Simulation summary

monoclinic Rb2KScF6 by r2SCAN meta-GGA → centre of the filled Rb p states -6.79 eV, height of the F p band's lower edge above the Rb p band's upper edge 5.20 eV
Na4Al2Si4O12(O2) [Fmm2] by r2SCAN meta-GGA → density 2.40 g/cm³, energy above competing phases 80 meV/atom, cohesive energy 5.59 eV/atom
Hf3Zr3SiC2N3(010) slab [Cm], film 10.0 angstroms in thickness by DFT (PBEsol) → density of states within about 0.2 eV of the Fermi level 0.372 states/eV per atom
L12 Pt3Sn, pressurized to 9 GPa by SCAN → volume 15 Å³/atom [measured: Pt3Sn (Pm-3m) at ambient pressure: volume = 16.00 Å³/atom (diffraction)]
LiMg4GaO6 [C2/m] by HSE06 hybrid DFT → calculated least direct gap 6.18 eV, density 4.10 g/cm³, energy above competing phases 19 meV/atom
Li5Nb3O6F3 [P-62m] by r2SCAN meta-GGA → density 4.57 g/cm³, energy above competing phases 48 meV/atom, cohesive energy 5.55 eV/atom, states at Fermi level 0.13 per eV per atom
Lu2In4O9 [P-3c1] by an optimally tuned hybrid (PBE-based) → tuned share of exact exchange at short range 25.8 %, spread of the Wannier function that it's tuned on 1.15 Å²
CsAg2Cl2Br [P21/m] by DFT (PBEsol) (remark: doubtful) → hole mass (harmonic mean over directions) 1.789 m_e
RbNaMg2F6 [Cmc21] by r2SCAN meta-GGA → static dielectric constant 11
Ti9Ge [Cmcm] by r2SCAN meta-GGA → magnetic moment 0.0 μB/atom
Ca2Pd2Ge [Fdd2] by r2SCAN, for the best-conducting or the mean polarisation → energy of the lowest plasmon for the best-conducting or the mean polarisation 10.82 eV
MgCu2-type BaRh2, point defect Sr_Ba, 1 of 8 replaced by r2SCAN meta-GGA → density of states within about 0.4 eV of the Fermi level 1.060 states/eV per atom